hexagonal PdTe was studied in DFT-r2SCAN, where its resistivity at 300 K (a) equals 34 μΩ cm and its resistivity at 300 K (c) equals 22 μΩ cm. When PdTe (P63/mmc) is measured, the resistivity is 61.7 μΩ cm (NiAs-type hexagonal, single crystal, 300 K, four-probe resistivity).
Within DFT-HSE06, triclinic Ru11ReO48 (space group P1) is found to have a computed band gap of 2.09 eV.
Within the RPA on formation and cohesion (on r²SCAN's orbitals), L12 Ni3Pt (space group Pm-3m) is found to have a cohesive energy by the RPA of 4.71 eV per atom and a formation energy by the RPA of -0.124 eV per atom.
Within DD-r²SCANH, rhombohedral ordered In0.2Al0.8P0.6As0.4 (space group R3m) is found to have a computed smallest direct gap of 2.920 eV.
Within DFT-r2SCAN, Zr4RuIr3 (space group I4/mmm) is found to have a field gradient Vzz (Zr) of 3.67 ×10²¹ V/m², a field gradient's asymmetry (Zr) of 0.64, a quadrupole coupling size (Zr) of 15.6 MHz, a highest NQR line (Zr) of 4.39 MHz and a field gradient's asymmetry (Ru) of 0.00.
Within DFT-r2SCAN, Ba2Pt3IrO12 (space group C2/m) is found to have a nearest neighbours (Ir–O) of 1.88 Å, a nearest neighbours (Pt–O) of 1.95 Å and a nearest neighbours (Ba–O) of 2.88 Å.
Within DFT-r2SCAN, cubic TaRhCuGa (space group F-43m) is found to have an energy above hull of 100 meV/atom, a cohesive energy of 5.39 eV/atom, a density of 12.07 g/cm³ and a formation energy with spin-orbit coupling of -0.352 eV/atom.
orthorhombic Rb2LiVS4 (space group Fddd) (for T = 300 K) was studied in r²SCAN+rVV10, where its lattice thermal conductivity within one 100 nm grain (a) equals 0.76 W/(m K), its lattice thermal conductivity within one 100 nm grain (b) equals 0.41 W/(m K) and its lattice thermal conductivity within one 100 nm grain (c) equals 0.37 W/(m K).
MgZrPd2Sb2 (space group I-42d) (at 300 K) was studied in DFT-r2SCAN, where its lattice thermal conductivity equals 8.0 W/(m K), its isotopically pure lattice thermal conductivity equals 8.1 W/(m K), its lattice thermal conductivity in 100 nm grains equals 4.4 W/(m K), its lattice thermal diffusivity equals 4.3 mm²/s, its isochoric heat capacity equals 1.86 MJ/(m³ K) and its heat capacity weighted anharmonic linewidth percent of frequency equals 0.69.
orthorhombic GeB2S4 (space group Cccm) was studied in DFT-HSE06, where its computed band gap equals 2.55 eV.
orthorhombic BaCm2O4 (space group Pnma) was studied in DFT-r2SCAN, where its energy above hull equals 0.0 meV/atom, its cohesive energy equals 6.31 eV/atom, its density equals 9.82 g/cm³, its net moment equals 0.00 μB per formula unit and its formation energy with spin-orbit coupling equals -3.302 eV/atom.
monoclinic Ba2VO4 (space group P21/c) was studied in r²SCAN+U, where its net magnetic moment equals 0.14 μB/atom.
Within DFT-r2SCAN, tetragonal TiIrAuZn (space group P4mm) is found to have an electrons per atom (filled shells, Zn 3d) of 10 and a band centre from the Fermi level (filled shells, Zn 3d) of -7.58 eV.
tetragonal MgSc2ZrN4 (space group I-42m) was studied in DFT-r2SCAN, where its lowest optical phonon at the zone centre (negative if imaginary) equals 225.2 cm⁻¹, its mean electronic relative permittivity equals 5.926, its long-wavelength refractive index (mean over directions) equals 2.434 and its birefringence (extraordinary less ordinary index) equals 0.053.
Within r²SCAN+U, orthorhombic V2SiO5 (space group Fddd) is found to have a rms displacement at 298 K (O, a) of 0.075 Å, a rms displacement at 298 K (O, b) of 0.081 Å and a rms displacement at 298 K (O, c) of 0.095 Å.
NbV2Mo (space group Pmma) was studied in DFT-r2SCAN, where its mean Bader basin volume (Nb) equals 15.8 Å³, its mean Bader basin volume (V) equals 13.1 Å³ and its mean Bader basin volume (Mo) equals 18.2 Å³.
tetragonal ordered KI0.2Br0.8 (space group I4/mmm) was studied in r²SCAN+rVV10, where its electron density of states mass equals 0.38 m_e, its effective density of conduction states at 300 K equals 6e+18 per cm³, its distance to the next conduction band equals 0.60 eV, its hole mass equals 2.0 m_e, its hole density of states mass equals 3.6 m_e and its effective density of valence states at 300 K equals 1.7e+20 per cm³.
marcasite-type RuP2 (space group Pnnm) (for T = 300 K) was studied in DFT-r2SCAN, where its median free path (heat carriers) equals 82 nm, its median speed (heat carriers) equals 4.2 km/s and its median lifetime (heat carriers) equals 17 ps.
tetragonal ordered ZnS0.5Te0.5 (space group P-4m2) (uniaxial strain ∥ [001]: +0.8%) was studied in Stillinger-Weber (force field), where its volume equals 24.3 Å³/atom.
rhombohedral LuBr3 (space group R-3) was studied in DFT-HSE06, where its computed layer band gap equals 5.49 eV.
Within rVV10, triclinic C6H12S2 (space group P-1) is found to have a volume of 9.8 Å³/atom.
A gallium interstitial in monoclinic SrGa2O4 (space group P21/c) (at the defect's most favorable μ limit) was studied in r²SCAN with HSE06 band edges (remark: further charges may be stable), where its formation energy with Fermi level at valence band top (charge +3) equals -6.56 eV, its formation energy with Fermi level at valence band top (charge +2) equals -3.25 eV and its formation energy with Fermi level at valence band top (charge +1) equals -0.80 eV.
Within r²SCAN+rVV10 with HSE06 band edges, a bismuth interstitial in monoclinic LaBi3Se6 (space group P21/m) (remark: further charges may be stable) is found to have a zero phonon line (hole capture at charge +2) of 0.93 eV, a relaxation energy (hole capture at charge +2) of 0.36 eV, a mean phonon energy (hole capture at charge +2) of 12 meV, a lower bound on the Huang Rhys factor (hole capture at charge +2) of 28.7, a classical barrier to nonradiative capture (hole capture at charge +2) of 0.23 eV and an emission peak if radiative (hole capture at charge +2) of 0.57 eV.
Within DFT-r2SCAN, Zr2PtGe2 (space group P4/mbm) is found to have a states at Fermi level with spin-orbit coupling of 0.56 per eV per atom.
monoclinic Y3Ni2Zn4 (space group C2/m) was studied in DFT-r2SCAN, where its unscreened plasma energy of free electrons equals 4.47 eV, its least unscreened plasma energy over polarisations equals 3.91 eV, its lowest plasmon equals 13.08 eV, its plasmonic quality −ε1/ε2 at 633 nm equals 0.65, its sunlight absorbed by an opaque piece equals 32 % and its daylight through a 10 nm film equals 32 %.
monoclinic LaPaTe4 (space group P21/m) was studied in r²SCAN+rVV10, where its largest spin moment within a sphere equals 1.03 μB.
Within r²SCAN with spin–orbit coupling, negative charge carriers (e⁻) in monoclinic La2SiO5 (space group C2/c) is found to have a Seebeck coefficient at 900 K (doping 1e+18 per cm³) of -606 μV/K, a Seebeck coefficient at 900 K (doping 1e+19 per cm³) of -408 μV/K, a Seebeck coefficient at 900 K (doping 1e+20 per cm³) of -214 μV/K and a Seebeck coefficient at 900 K (doping 1e+21 per cm³) of -33 μV/K.
Within DFT-HSE06, monoclinic YMnTe3 (space group P21/m) is found to have a computed band gap of 0.00 eV.
Within PET-OMat-S+D3(BJ) (machine-learned potential), As3SbSTe5 (space group R3m) is found to have a formation energy of -0.04 eV/atom.
a-Si23.9B11.3O64.8 was studied in r²SCAN+rVV10 (remark: a learned potential made the glass), where its longitudinal speed of sound equals 5.25 km/s and its transverse speed of sound equals 3.13 km/s.
Within r²SCAN+rVV10, monoclinic Y4BiSbSe2 (space group P2/m) is found to have a band centre from the Fermi level (filled shells, Sb 5s) of -9.92 eV, an electrons per atom (filled shells, Sb 5p) of 3.9, a band centre from the Fermi level (filled shells, Sb 5p) of -2.98 eV, an electrons per atom (filled shells, Se 4p) of 4.6 and a band centre from the Fermi level (filled shells, Se 4p) of -5.09 eV.
Within DFT-r2SCAN, hexagonal Ca3ZnAl3Ge2 (space group P-62m) is found to have a density of states within about 0.2 eV of the Fermi level of 0.307 states/eV per atom.